DFT results

Formula, Symmetry, Case, Method, Remark, Result, expt.
C13H10BrClN2PdS, "P-1, triclinic", -, r2SCAN+rVV10, -, formation enthalpy 0.0 eV per atom, -
YPd6In, "P4/mmm, tetragonal", -, r2SCAN, -, orbital-resolved DOS at EF for Y 4d (eV⁻¹ per Y atom) 0.42; orbital-resolved DOS at EF for Pd 4d (eV⁻¹ per Pd atom) 0.60; orbital-resolved DOS at EF for In 5s (eV⁻¹ per In atom) 0.23; orbital-resolved DOS at EF for In 5p (eV⁻¹ per In atom) 0.15, -
Co4Ni4Ir, "I4/mmm, tetragonal", -, r2SCAN + spin-orbit coupling, -, magnetic anisotropy constant K -0.84 MJ/m³; E_MCA -0.065 meV per magnetic atom; spin magnetisation 1.30 T, -
Pd2PtAg, "Cmmm, orthorhombic", -, PBEsol + spin-orbit coupling, -, ħω_p 5.7 eV; root-mean-square Fermi velocity 0.43 ×10⁶ m/s; logarithmic average phonon frequency ω_log 14 meV; ħω̄_2 16 meV; Eliashberg function moment 2∫ω α²F(ω) dω 59 meV²; median phonon energy weighted by α²F(ω)/ω 14 meV, -
In2TaBr6, "P-1, triclinic", -, r2SCAN+rVV10, -, computed direct band gap 0.49 eV; computed band gap including spin-orbit coupling 0.34 eV, -
orthorhombic platinum monogermanide, -, "Ge_Pt + Pt_Ge antisite pair, charge: 0", r2SCAN, -, energy cost of swapping two nearby atoms 2.38 eV, -
Ba8P5At, I-4, -, r2SCAN+rVV10 shifted to the HSE06 gap, -, refractive index extrapolated to infinite wavelength 2.80; high-frequency dielectric constant 7.86; index of refraction at 589 nm 3.57; long-wavelength Δn 0.056; Δn at 589 nm 0.043; direct absorption onset at α = 1 μm⁻¹ 1.83 eV, -
β-germanium disulphide, -, -, RPBE, it relaxed far from the starting structure, average volume per atom 37 Å3/atom, volume = 25.78 Å³/atom (diffraction)
Cs2BaPbF6, "Fm-3m, cubic", -, r2SCAN shifted to the HSE06 gap, -, refractive index extrapolated to infinite wavelength 1.56; high-frequency dielectric constant 2.44; index of refraction at 589 nm 1.58; V-number 46; direct absorption onset at α = 1 μm⁻¹ 6.09 eV; computed absorption onset energy minus bandgap 0.32 eV, -
KAmGeS4, "P2_1, monoclinic", -, r2SCAN+rVV10, -, modulus of the Am atomic spin moment with SO coupling 5.68 μB; net spin magnetic moment including spin–orbit interaction 5.85 μB per formula unit, -
Hg3In3As2PSe3, Cm, -, r2SCAN, -, average volume per atom 28 Å3/atom, -
MoCrIr2, P4/mmm, -, r2SCAN, -, L* (CIELAB colour) 83; a* value 0.00; color parameter b* 2; metric chroma C*ab 2, -
Ni3SnSe2S2, C2, -, r2SCAN, -, largest on-site spin moment (sphere-integrated) 0.94 μB, -
W3Cr, "Fm-3m, cubic", -, r2SCAN, -, unscreened free-electron (Drude) plasma energy 5.19 eV; energy of the lowest-lying plasmon 16.27 eV; αs (opaque sample) 37 %; T_vis of a 10 nm film 16 %; mean imaginary dielectric constant ε₂ due to interband transitions at wavelengths of 800 to 2500 nm 57, -
TiVW2, "F-43m, cubic", -, r2SCAN, -, mean atoms-in-molecules (AIM) charge on Ti 1.20 e; mean atoms-in-molecules (AIM) charge on V 0.65 e; mean atoms-in-molecules (AIM) charge on W -0.92 e, -
Ra2AmReO6, Fm-3m, -, r2SCAN, -, dNN(Re–O) 1.98 Å; dNN(Am–O) 2.31 Å; dNN(Ra–O) 3.04 Å, -